First-principles data

DFT (r2SCAN) predicts that BaNpO$_4$(OH)·H$_2$O [#2] has a mean phonon frequency ⟨ω⟩ for Ba atoms of 97 1/cm, a mean phonon frequency ⟨ω⟩ for Np atoms of 164 1/cm, a mean phonon frequency ⟨ω⟩ for O atoms of 373 1/cm and a mean phonon frequency ⟨ω⟩ for H atoms of 1666 1/cm.
DFT (r2SCAN) predicts that 4H-aluminum nitride [#186] has a mean phonon frequency ⟨ω⟩ for Al atoms of 438 1/cm and a mean phonon frequency ⟨ω⟩ for N atoms of 626 1/cm.
r2SCAN+U predicts that MnCrV$_4$O$_{12}$ [#1] has a ⟨ω$_{ph}$⟩ of 391 1/cm, a T$_D$ derived from the average phonon frequency of 749 K, a largest gap in the phonon spectrum of 51 1/cm, a ZPE of 72.6 meV per atom and a gravimetric heat capacity at constant volume (298 K) of 0.656 J/(g K).
DFT (r2SCAN) gives thallium tetrafluoroborate (TlBF$_4$) [#62] a mean phonon frequency ⟨ω⟩ for Tl atoms of 44 1/cm, a mean phonon frequency ⟨ω⟩ for B atoms of 894 1/cm and a mean phonon frequency ⟨ω⟩ for F atoms of 329 1/cm.
r2SCAN+U gives CaTi$_2$O$_4$ [#63] a mean phonon frequency ⟨ω⟩ for Ca atoms of 240 1/cm, a mean phonon frequency ⟨ω⟩ for Ti atoms of 282 1/cm and a mean phonon frequency ⟨ω⟩ for O atoms of 425 1/cm.
r2SCAN+U+rVV10 predicts that RbVCl$_3$ [#194] has a mean phonon frequency ⟨ω⟩ for Rb atoms of 58 1/cm, a mean phonon frequency ⟨ω⟩ for V atoms of 215 1/cm and a mean phonon frequency ⟨ω⟩ for Cl atoms of 173 1/cm.
r2SCAN+rVV10 gives CuMoTeO$_6$ [#18] a mean phonon frequency ⟨ω⟩ for Cu atoms of 198 1/cm, a mean phonon frequency ⟨ω⟩ for Mo atoms of 279 1/cm, a mean phonon frequency ⟨ω⟩ for Te atoms of 177 1/cm and a mean phonon frequency ⟨ω⟩ for O atoms of 433 1/cm.
DFT (r2SCAN) gives Li3SmSb2 [P-3m1] a mean phonon frequency ⟨ω⟩ for Li atoms of 298 1/cm, a mean phonon frequency ⟨ω⟩ for Sm atoms of 92 1/cm and a mean phonon frequency ⟨ω⟩ for Sb atoms of 105 1/cm.
r2SCAN+rVV10 gives YPaS$_4$ [#12] a mean phonon frequency ⟨ω⟩ for Y atoms of 143 1/cm, a mean phonon frequency ⟨ω⟩ for Pa atoms of 114 1/cm and a mean phonon frequency ⟨ω⟩ for S atoms of 231 1/cm.
r2SCAN+U predicts that Al$_4$VO$_7$ [#63] has a mean phonon frequency ⟨ω⟩ for Al atoms of 479 1/cm, a mean phonon frequency ⟨ω⟩ for V atoms of 226 1/cm and a mean phonon frequency ⟨ω⟩ for O atoms of 504 1/cm.
DFT (r2SCAN) gives GaAlO$_2$ [#166] a ⟨ω$_{ph}$⟩ of 407 1/cm, a T$_D$ derived from the average phonon frequency of 782 K, a largest gap in the phonon spectrum of 0 1/cm, a ZPE of 75.8 meV per atom and a gravimetric heat capacity at constant volume (298 K) of 0.553 J/(g K).
DFT (r2SCAN) gives SrAl$_2$SiO$_3$N$_2$ [#19] a mean phonon frequency ⟨ω⟩ for Sr atoms of 117 1/cm, a mean phonon frequency ⟨ω⟩ for Al atoms of 480 1/cm, a mean phonon frequency ⟨ω⟩ for Si atoms of 551 1/cm, a mean phonon frequency ⟨ω⟩ for O atoms of 471 1/cm and a mean phonon frequency ⟨ω⟩ for N atoms of 632 1/cm.
DFT (r2SCAN) predicts that BaTi2O5 [Pnma] has a mean phonon frequency ⟨ω⟩ for Ba atoms of 100 1/cm, a mean phonon frequency ⟨ω⟩ for Ti atoms of 339 1/cm and a mean phonon frequency ⟨ω⟩ for O atoms of 418 1/cm.
DFT (r2SCAN) gives Mg$_3$FeAl$_9$Si$_5$ [#189] a mean phonon frequency ⟨ω⟩ for Mg atoms of 188 1/cm, a mean phonon frequency ⟨ω⟩ for Fe atoms of 281 1/cm, a mean phonon frequency ⟨ω⟩ for Al atoms of 242 1/cm and a mean phonon frequency ⟨ω⟩ for Si atoms of 253 1/cm.
DFT (r2SCAN) predicts that erbium ruthenate pyrochlore has a mean phonon frequency ⟨ω⟩ for Er atoms of 122 1/cm, a mean phonon frequency ⟨ω⟩ for Ru atoms of 249 1/cm and a mean phonon frequency ⟨ω⟩ for O atoms of 447 1/cm.
DFT (r2SCAN) gives BaSrMgSi$_2$O$_7$ [#4] a mean phonon frequency ⟨ω⟩ for Ba atoms of 107 1/cm, a mean phonon frequency ⟨ω⟩ for Sr atoms of 132 1/cm, a mean phonon frequency ⟨ω⟩ for Mg atoms of 358 1/cm, a mean phonon frequency ⟨ω⟩ for Si atoms of 588 1/cm and a mean phonon frequency ⟨ω⟩ for O atoms of 473 1/cm.
DFT (r2SCAN) gives Ga$_2$GeS [#122] a mean phonon frequency ⟨ω⟩ for Ga atoms of 162 1/cm, a mean phonon frequency ⟨ω⟩ for Ge atoms of 191 1/cm and a mean phonon frequency ⟨ω⟩ for S atoms of 240 1/cm.
DFT (r2SCAN) predicts that AgPtF$_6$ [#2] has a ⟨ω$_{ph}$⟩ of 279 1/cm, a T$_D$ derived from the average phonon frequency of 535 K, a largest gap in the phonon spectrum of 153 1/cm, a ZPE of 51.8 meV per atom and a gravimetric heat capacity at constant volume (298 K) of 0.398 J/(g K).
DFT (r2SCAN) predicts that indium phosphate (InPO$_4$) [#62] has a mean phonon frequency ⟨ω⟩ for In atoms of 163 1/cm, a mean phonon frequency ⟨ω⟩ for P atoms of 645 1/cm and a mean phonon frequency ⟨ω⟩ for O atoms of 516 1/cm.
DFT (r2SCAN) gives CaAg2O4 [I41/a] a mean phonon frequency ⟨ω⟩ for Ag atoms of 205 1/cm, a mean phonon frequency ⟨ω⟩ for Ca atoms of 195 1/cm and a mean phonon frequency ⟨ω⟩ for O atoms of 429 1/cm.
DFT (r2SCAN) predicts that IrTaO4 [I41md] has a mean phonon frequency ⟨ω⟩ for Ir atoms of 189 1/cm, a mean phonon frequency ⟨ω⟩ for Ta atoms of 167 1/cm and a mean phonon frequency ⟨ω⟩ for O atoms of 496 1/cm.
r2SCAN+U gives NiCr$_2$GeO$_6$ [#146] a mean phonon frequency ⟨ω⟩ for Ni atoms of 229 1/cm, a mean phonon frequency ⟨ω⟩ for Cr atoms of 326 1/cm, a mean phonon frequency ⟨ω⟩ for Ge atoms of 278 1/cm and a mean phonon frequency ⟨ω⟩ for O atoms of 500 1/cm.
DFT (r2SCAN) gives LaCu$_3$Ru$_4$O$_{12}$ [#204] a ⟨ω$_{ph}$⟩ of 341 1/cm, a T$_D$ derived from the average phonon frequency of 655 K, a largest gap in the phonon spectrum of 47 1/cm, a ZPE of 63.5 meV per atom and a gravimetric heat capacity at constant volume (298 K) of 0.422 J/(g K). As measured, it has a Debye temperature of 480 K (polycrystal, calorimetric, T³ term of the heat capacity).
DFT (r2SCAN) predicts that MgCr2V2S8 [Imm2] has a mean phonon frequency ⟨ω⟩ for Mg atoms of 279 1/cm, a mean phonon frequency ⟨ω⟩ for Cr atoms of 209 1/cm, a mean phonon frequency ⟨ω⟩ for V atoms of 200 1/cm and a mean phonon frequency ⟨ω⟩ for S atoms of 256 1/cm.